DFT results

Q: What does r2SCAN meta-GGA give for vanadium(III) fluoride (space group Pm-3m)?
A: The lowest optical phonon at the zone centre (negative if imaginary) is 200.4 cm⁻¹.

Q: What does r2SCAN meta-GGA give for neutral antisite Hg on the S sublattice in Cd2HgSTe2 (space group I-4m2) (30-site supercell, all Δμ = 0 relative to the elemental phases) (remark: doubtful: it includes the strain energy of another functional's geometry)?
A: The formation energy is 3.2 eV.

Task: estimate the r2SCAN meta-GGA result for HoScS3 (space group Pnma) (at 300 K).
Answer: lattice thermal conductivity 2.0 W/(m K), isotopically pure lattice thermal conductivity 2.0 W/(m K), lattice thermal conductivity in 100 nm grains 1.6 W/(m K), lattice thermal diffusivity 1.1 mm²/s, isochoric heat capacity 1.79 MJ/(m³ K) and heat capacity weighted anharmonic linewidth percent of frequency 2.7

Q: What does r2SCAN+rVV10 with HSE06 band edges give for a K-for-Ba substitution in BaPdS2 (space group Cmcm) (optimal growth conditions for forming the defect)?
A: The formation energy with Fermi level in mid gap is 0.38 eV.

Q: What does r2SCAN meta-GGA give for Li4CePu3S8 (space group R-3m)?
A: The energy above hull is 16 meV/atom, the cohesive energy is 4.67 eV/atom, the density is 5.51 g/cm³ and the formation energy with spin-orbit coupling is -1.933 eV/atom.

Q: What does r2SCAN meta-GGA give for ScHfNb (space group P4/nmm)?
A: The interband ε2 (3 eV) is 13 and the interband ε2 (5 eV) is 11.

Q: What does HSE06+D3(BJ) give for ZnBiBr (space group Cmcm)?
A: The lowest optical phonon at the zone centre (negative if imaginary) is 14.30 cm⁻¹.

Q: What does HSE06 hybrid DFT give for ferroelectric perovskite cadmium titanate (space group Pna2_1) ((010) biaxial strain, ε = -2.25%)?
A: The calculated smallest direct gap is 3.760 eV.
As measured, unstrained CdTiO3 (Pnma) has a band gap of 2.8 eV (powder, diffuse reflectance).

Task: estimate the r2SCAN+rVV10 result for ordered W0.25Mo0.75S2 (space group P-6m2) (300 K).
Answer: cubic forces at classical thermal displacements percent of harmonic 12, four phonon percent of heat carrying phonons scattering 3 and tunnelling percent of conductivity 0.00

Q: What does r2SCAN meta-GGA give for Ta2MnCo3 (space group R-3m)?
A: The states at the Fermi level is 1.07 per eV per atom.

Task: estimate the r2SCAN+rVV10 result for amorphous silicon-carbon-nitrogen-hydrogen (60 at.% Si, 10 at.% C, 11 at.% N and 19 at.% H, mass density 2.290 g cm⁻³) (remark: a learned potential made the glass; the alloy has partly unmixed).
Answer: Cahill-Pohl minimum thermal conductivity at 300 K 1.2 W/(m K), Cahill-Pohl minimum thermal conductivity at high temperature 1.5 W/(m K), longitudinal speed of sound 7.58 km/s and transverse speed of sound 4.37 km/s

Task: estimate the HISS result for MgCu2Ga (space group P4/mmm) (+2.4% shear strain between [100] and [001]) (remark: without LO-TO splitting).
Answer: highest zone-center phonon 297 cm-1

Q: What does DFT (PBEsol) give for Cs2RbKCl4 (space group P2/m)?
A: The mean electronic relative permittivity is 2.462 and the long-wavelength refractive index (mean over directions) is 1.569.

Task: estimate the rMS-RPBEl result for the (1 1 0) Ta8V surface (space group I4/mmm) (13.8 Å thick film).
Answer: work function 4.6 eV

Task: estimate the r2SCAN+rVV10 result for (HI)(I2) (space group P2_1/c).
Answer: density 4.35 g/cm³ and cohesive energy 1.62 eV/atom

Task: estimate the r2SCAN shifted to the HSE06 gap result for K3NdDy2O6 (space group C2/m) (remark: 4f levels left out).
Answer: onset of direct absorption at 1 per μm 5.50 eV, calculated onset above band gap 0.14 eV, onset of direct absorption at 10 per μm 5.67 eV, direct absorption at 589 nm 0.00 per μm and efficiency of an ideal solar cell 0.5 μm thick by direct absorption 0.0 %

Task: estimate the r2SCAN meta-GGA result for La7Ag (space group Fm-3m).
Answer: field gradient Vzz (Ag) 0.00 ×10²¹ V/m²

Q: What does HSE06 hybrid DFT give for YFeGa5 (space group P4/mmm)?
A: The calculated band gap is 0.0 eV.

Task: estimate the r2SCAN+U+rVV10 result for TlSnVCl6 (space group P312).
Answer: sizes of spin moments (with spin-orbit coupling, V) 1.80 μB and net spin moment (with spin-orbit coupling) 2.00 μB per formula unit

Task: estimate the r2SCAN meta-GGA result for Mn6CoIr (space group Cmmm).
Answer: elastic constant (C11) 155 GPa, elastic constant (C12) 120 GPa, elastic constant (C13) 116 GPa, elastic constant (C22) 190 GPa, elastic constant (C23) 13.7 GPa and elastic constant (C33) 181 GPa

Task: estimate the HSE06+D3(BJ) result for a sheet of Zr3VSe8 (space group R-3m) (2 layers) (remark: doubtful: the run may have ended in a false, metastable or unconverged electronic or spin state).
Answer: work function 6.1 eV

Task: estimate the r2SCAN meta-GGA result for neutral antisite Ag on the Sc sublattice in Sc2IrAg (space group Fm-3m) (32-site supercell, all Δμ = 0 relative to the elemental phases) (remark: doubtful).
Answer: formation energy 1.6 eV

Q: What does r2SCAN meta-GGA give for HgPdIr2O6 (space group Cmmm)?
A: The interband ε2 (0.5 eV) is 25, the interband ε2 (0.75 eV) is 13, the interband ε2 (1 eV) is 6.0, the interband ε2 (1.25 eV) is 6.3, the interband ε2 (1.5 eV) is 4.4 and the interband ε2 (2 eV) is 7.3.

Task: estimate the r2SCAN meta-GGA result for cubic Laves phase HoRh2.
Answer: interband ε2 (0.5 eV) 81, interband ε2 (0.75 eV) 74, interband ε2 (1 eV) 61, interband ε2 (1.25 eV) 47, interband ε2 (1.5 eV) 49 and interband ε2 (2 eV) 24